Crystal, Space group, System, Theory, Result, observed
AgP2, P21/c, "(001) surface, 7.2 Å film", PET-OMat-S (machine-learned potential), E_surf 0.87 J m-2, -
triclinic sodium orthoniobate, "P1, triclinic", -, DFT-r2SCAN, ion-clamped dielectric constant 3.02; frequency of the lowest-lying optical mode 80 cm⁻¹; highest zone-centre vibrational frequency including the LO shift 805 cm⁻¹; reciprocal effective permittivity for polarons (1/ε∞ − 1/ε0) 0.233, -
monoclinic La2Lu4O9, "C2/m, monoclinic", -, DFT-PBE, theoretical density 8.64 g/cc; cohesive energy (E_coh) 6.93 eV atom⁻¹, -
trigonal vanadium disulfide, "P-3m1, trigonal", "isolated sheet, 3 layers", r2SCAN+rVV10, cleaving energy 0.42 J m-2, -
monoclinic KAuI3, "P21/c, monoclinic", no spin, r2SCAN+rVV10, theoretical density 5.42 g/cc; cohesive energy (E_coh) 2.55 eV atom⁻¹, -
tetragonal Dy2MgSi2, "P4/mbm, tetragonal", -, DFT-r2SCAN, theoretical density 6.25 g/cc; decomposition energy (negative if stable) -52 meV/atom; DOS at E_F 0.28 per eV per atom, -
cubic diiridium phosphide, "Fm-3m, cubic", -, DFT-r2SCAN, decomposition energy (negative if stable) -61 meV/atom; DOS at E_F 0.25 per eV per atom, -
rhombohedral NaAu3Te2, "R-3m, rhombohedral", -, DFT-r2SCAN, net spin moment 0.00 μB per atom, -
α-manganese arsenide, "P63/mmc, hexagonal", -, DFT-r2SCAN, theoretical density 6.21 g/cc; decomposition energy (negative if stable) -66 meV/atom; cohesive energy (E_coh) 3.50 eV atom⁻¹; DOS at E_F 0.40 per eV per atom, density 6.18 g/cm³
WMo3N4, P-6m2, -, DFT-PBEsol, lowest ω_opt(Γ) (< 0 if imaginary) 112.3 cm⁻¹; phonon-limited in-plane resistivity ρ_ab at 300 K 11.19 μΩ-cm; phonon contribution to the c-axis resistivity at 300 K 64.21 μΩ-cm; λ 0.615; electron mean free path at 300 K 5.511 nm, -
tetragonal tantalum tetratelluride, "P4/mcc, tetragonal", -, r2SCAN+rVV10, calculated bandgap energy 0.00 eV, "band gap 0 eV (metallic, no gap)"
rhombohedral calcium titanium oxide, "R-3, rhombohedral", -, DFT-r2SCAN, calculated min. direct gap 4.15 eV, "CaTiO3 (orthorhombic perovskite, Pnma): smallest direct gap 3.5 eV (Gamma-Gamma, approximate)"